First-principles data

Formula; Space group; Case; Method; Result; expt.
InBa3Cl3F6; P63/m, no. 176; -; DFT (r2SCAN); "percent change of axes for 1 percent of volume (a) 0.37; percent change of axes for 1 percent of volume (c) 0.26"; -
Co-Al compound Co8Al; I4/mmm, no. 139; (100)-oriented surface, film 11.1 angstroms in thickness; DFT-PBEsol; magnetic moment 1.36 μB/atom; -
Ag-Au-Al compound AgAu14Al; P4/mmm, no. 123; -; DFT (r2SCAN); states at the Fermi level 0.32 per eV per atom; -
Ca-Pb compound CaPb5; P-3m1, no. 164; (0001)-oriented surface; DFT (r2SCAN); work function 3.51 eV; -
bismuth selenobromide; P21/m, no. 11; -; B3LYP; calculated smallest direct gap 2.775 eV; BiSeBr (Pnma): smallest direct gap 1.54 eV (film, room-temperature photoluminescence peak)
lithium magnesium lead sulfide (Li2MgPbS4); I-4, no. 82; -; DFT-PBEsol; hole mass (harmonic mean over directions) 0.681 m_e; -
Mg-Ga-Sn compound Mg14GaSn; P4/mmm, no. 123; point defect O_i^{0}, 32-atom simulation cell; DFT (r2SCAN); density of states within about 0.4 eV of the Fermi level 0.365 states/eV per atom; -
rubidium plutonium tin telluride (RbPuSnTe3); P21/m, no. 11; -; r²SCAN+rVV10; volume 39.2 Å³/atom; -